Calculated properties

formula	symmetry	system	theory	remark	result	lab value
alpha-GeS	-	-	r2SCAN	-	formation energy -0.26 eV atom⁻¹	formation enthalpy -69 kJ/mol (298 K)
ordered Ba1.5Ca0.5AuBi	#224	nonmagnetic calculation	r2SCAN+rVV10	-	modulus of rigidity 18 GPa; tensile modulus 46 GPa	-
PbBiO2F	#156	-	HSE06	-	theoretical bandgap energy 3.15 eV	-
InGa3TeSe3	R3m	-	r2SCAN+rVV10	-	formation energy -0.59 eV atom⁻¹	-
TiNiSb	#216	-	LDA	-	V/N 16.3 A^3/atom	volume 16.87 Å³/atom (diffraction)
CsYZnSe3	#63	-	r2SCAN	-	V/N 30.5 A^3/atom	volume 29.82 Å³/atom (153 K, diffraction)
ZrIrSb	F-43m	-	r2SCAN	without LO-TO splitting	maximum zone-center phonon frequency (no LO-TO splitting) 202 cm⁻¹	-
CsBa2HfS4Cl	#140	-	r2SCAN+rVV10	-	ρ 4.59 g/cm3; energy relative to the most stable decomposition products 38 meV per atom; cohesive energy per atom 5.08 eV atom⁻¹	-
Mg7Zn	P-6m2	-	LAK	doubtful: it includes the strain energy of another functional's geometry	mixing energy relative to Zn and Mg in the P63/mmc structure -1.635 meV per atom	-
Zn4TeO7	#216	-	a calculation of effective masses (r2SCAN on HSE06's structure, without spin-orbit coupling)	-	hole effective mass in the lightest direction 3.88 m₀; largest principal effective mass of holes 3.88 m₀; vertical energy spacing from the valence band edge to the next band below 0.09 eV; smallest vertical gap to the next band up among states near the conduction band edge 4.94 eV; minimum energy spacing between the highest and second-highest valence bands near the band edge 0.00 eV	-
Mg2IrP	#194	-	PBE	-	ρ 6.81 g/cm3; energy relative to the most stable decomposition products 52 meV per atom; cohesive energy per atom 3.96 eV atom⁻¹; N(EF) 0.32 per eV per atom	-
Ni3Be2Sb2	R-3m	-	r2SCAN	-	magnetic moment 0.00 μB/atom	-
ordered Cs0.6Na0.4Br	#65	-	r2SCAN	-	magnetic moment 0.00 μB/atom	-
Ba5W2O11	C2/m	-	HSE06	-	theoretical minimum direct energy gap 4.26 eV	-
W3Ag	#221	-	WC	-	density of states N(E) averaged over approximately EF ± 0.2 eV 0.544 states/eV per atom; average band velocity magnitude at EF 6.350 10⁵ m/s	-
Ca5MgPb3	#156	-	r2SCAN	-	ρ 4.49 g/cm3; cohesive energy per atom 2.90 eV atom⁻¹	-
LaIrC2	Amm2	-	r2SCAN	-	formation energy -0.39 eV atom⁻¹	-
L12 TiPt3	-	-	r2SCAN	without LO-TO splitting	maximum zone-center phonon frequency (no LO-TO splitting) 171 cm⁻¹	-
LiHgN	#216	-	PBEsol	-	V/N 13.3 A^3/atom	-
VCd3	#139	-	r2SCAN	-	density of states N(E) averaged over approximately EF ± 0.2 eV 0.588 states/eV per atom; average band velocity magnitude at EF 4.075 10⁵ m/s; DOS spin polarization near EF 23.65 %; maximum local spin moment 2.804 μ_B	-
Hf2CO2	#164	-	r2SCAN	-	theoretical minimum direct energy gap 2.19 eV	-
BaCoSi2O6	#47	-	r2SCAN+U	-	V/N 10.5 A^3/atom	-
ordered AlP0.5Sb0.5	#160	under biaxial strain of +1% in the (0001) plane	LDA	-	theoretical minimum direct band gap 0.224 eV	-
SnBiSbTe4	#160	nanosheet, 1 layer thick	r2SCAN+rVV10	doubtful: it includes the strain energy of another functional's geometry	formation energy -0.18 eV atom⁻¹	-
CoRuP	#189	double counting: fixed, kelvin: 600	PBEsol+DMFT at 600 K with a fixed double counting	-	magnetic-ion character at the poorer band edge in DMFT, set to 0 if gapless or if a wide band determines the gap 0.0 %	-
YGaI	#164	-	HSE06	-	theoretical bandgap energy 0.00 eV	-
Fr2KMnO4	#11	-	r2SCAN+U	-	ρ 5.65 g/cm3; energy relative to the most stable decomposition products -15 meV per atom	-
Y4Rh4Si7	Imm2	-	r2SCAN	-	theoretical bandgap energy 0.00 eV	-
CaCu2F9	#150	-	r2SCAN	-	theoretical minimum direct energy gap 0.25 eV	-
YGa2	#191	(11-20) facet, 8.5 Å thin film	PBE	-	⟨dNN⟩ 2.729 Å; film thickness measured between the outermost atomic centers 6.905 Å; shortest interatomic contact 2.496 Å	-
K2BaOTe	#63	-	r2SCAN	-	ρ 3.85 g/cm3; energy relative to the most stable decomposition products 65 meV per atom; cohesive energy per atom 3.54 eV atom⁻¹	-
PrFeCo4	P-6m2	-	r2SCAN	-	V/N 14.7 A^3/atom	-